First-principles data

With r2SCAN+U, we obtain for Li3CoFe3O8 (P1) a maximum local magnetic moment of 3.67 μ_B, a magnetisation μ0M of 0.00 T and an energy by which FM order is favored over the best competing order of -369 meV per magnetic atom.
With HSEsol, we obtain for PbHgIn2Se4 (I222, No. 23) a net spin moment of 0.00 μB per atom.
With r2SCAN, we obtain for KPb2ReO6 (P21/m, No. 11) a ρ_calc of 5.92 g/cm3 and an atomization energy per atom of 4.77 eV atom⁻¹.
Calculations on KBa2GdS4 (I-42m, No. 121) with PBE yield a ΔHf of -1.77 eV atom⁻¹.
With r2SCAN, we obtain for cubic perovskite KPaO3 (remark: without LO-TO splitting) a highest phonon wavenumber at q = 0 (without LO–TO splitting) of 439 cm^-1.
With PBEsol, we obtain for YNi4Be (P6/mmm) a ΔHf of -0.42 eV atom⁻¹.
Calculations on Ca4SO3 (Pm-3m, No. 221) with PET-MAD-S 1.6 (machine-learned potential) yield a θD from the mean sound velocity of 604.3 K.
Calculations on HfSiC2 (P3m1) (-2.4% uniaxial strain along [1-100]) with r2SCAN yield a calculated direct band gap of 1.294 eV.
With r2SCAN, we obtain for BaInSbO (Pmn21, No. 31) a splitting between the top two valence bands at the VBM of 0.62 eV, a minimum CB to CB+1 separation ΔE_min around the CBM of 0.07 eV, a smallest separation ΔE_min to the next band for near-edge hole states of 0.50 eV, an energy separation between the CBM and the opposite-spin conduction band edge of 0.00 eV, a magnitude of the exchange splitting of the valence band edge of 0.00 eV and an average effective mass of the heavier carrier of 0.33 m_e.
Calculations on rutile-type iridium(IV) oxide with PBEsol yield an electron-phonon resistivity at 300 K along the direction of highest conductivity of 7.01 μΩ·cm, a ratio of the largest to the smallest principal resistivity of 1.61, a ρph(77 K) from Ziman's resistivity formula of 0.46 μΩ·cm, a phonon-limited (1/ρ)(dρ/dT) at T = 300 K of 0.56 % per K, a τ_Drude(300 K) of 39.1 fs and a Drude plasma frequency ωp from PBEsol of 3.95 eV.
With HSE06, we obtain for CsHgBO3 (P213) a calculated bandgap energy of 1.81 eV.
With r2SCAN, of the electrons alone, at long wavelengths, we obtain for Ge3SeS2 (Cmc21) an index of refraction (n) of 3.017 and a birefringence δ of 0.299.
With PBEsol+DMFT at 600 K, paramagnetic, we obtain for iron monoxide (FeO) (Pnma, No. 62) (double counting: following, kelvin: 600) an Eg (DMFT, paramagnetic) of 1.7 eV, a largest long-lived local moment along one axis in paramagnetic DMFT of 3.8 μ_B and a largest DMFT instantaneous on-site magnetic moment (z component) of 3.86 μ_B.
With PBEsol, we obtain for ordered GaP0.25As0.25Sb0.5 (I-42m, No. 121) a Voigt–Reuss–Hill shear modulus of 36.88 GPa, an isotropic Young's modulus in the Voigt–Reuss–Hill (VRH) scheme of 92.20 GPa, a second-order elastic constant C11 of 96.50 GPa, a second-order elastic constant C12 of 43.87 GPa, a second-order elastic constant C13 of 43.73 GPa and a second-order elastic constant C33 of 97.25 GPa.
With r2SCAN, we obtain for silver(I) tricyanomethanide (AgC4N3) (R-3c, No. 167) an εs of 5.6.
Calculations on Heusler LuPd2Sn with PBEsol yield a lattice constant a of 6.622 Å, a ρ_calc of 11.58 g/cm3 and an avg. NN distance rNN of 2.868 Å. Measurements on it find a = 6.644 Å (powder X-ray diffraction).
Calculations on Cs2PtTe2 (Immm, No. 71) with r2SCAN+rVV10 yield a net spin moment of 0.00 μB per atom.
Calculations on the (010) face of CaZrSi2 (Amm2, No. 38) (t_film = 6.1 Å) with PBE yield a total density of states (TDOS) at EF of 0.703 states/eV per atom.
Calculations on ordered Zr0.5Ti0.5As (P63mc, No. 186) with r2SCAN yield a net spin moment of 0.00 μB per atom.
Calculations on Rb2CuGaF6 (Fm-3m) with HSE06 yield a calculated bandgap energy of 3.01 eV.
Calculations on germanium carbide (GeC) (R-3m, No. 166) with PBE+D3(BJ) yield a volume of 12.5 Å3/atom.
Calculations on rhombohedral copper scandium oxide (temperature: 300, grain: 20) with r2SCAN yield a lattice contribution to the thermal conductivity at 300 K, maximized over direction (Boltzmann equation, r2SCAN functional) of 30.46 W/m·K, a κL (avg., isotopically pure, 300 K, r2SCAN-BTE) of 23.60 W/m·K, a Γ_4ph/Γ_total of heat-carrying phonons at 300 K (r2SCAN, BTE) of 17 % and a phonon MFP at 50% of cumulative κL at 300 K from the Boltzmann transport equation with r2SCAN of 91.3 nm.
With r2SCAN+U fit to orders, we obtain for AgCoF3 (P21/m) (transition: Néel) a Curie–Weiss temperature ΘCW from exchange parameters fitted to magnetic orderings of -28 K.
With PBEsol+DMFT at 600 K with a fixed double counting, we obtain for C14 TiMn2 (double counting: fixed, kelvin: 600) a spectral weight on magnetic ions normalised to the total at the poorer edge of the DMFT energy gap, assigned 0 if there is no gap or a broad band sets it of 0.0 %.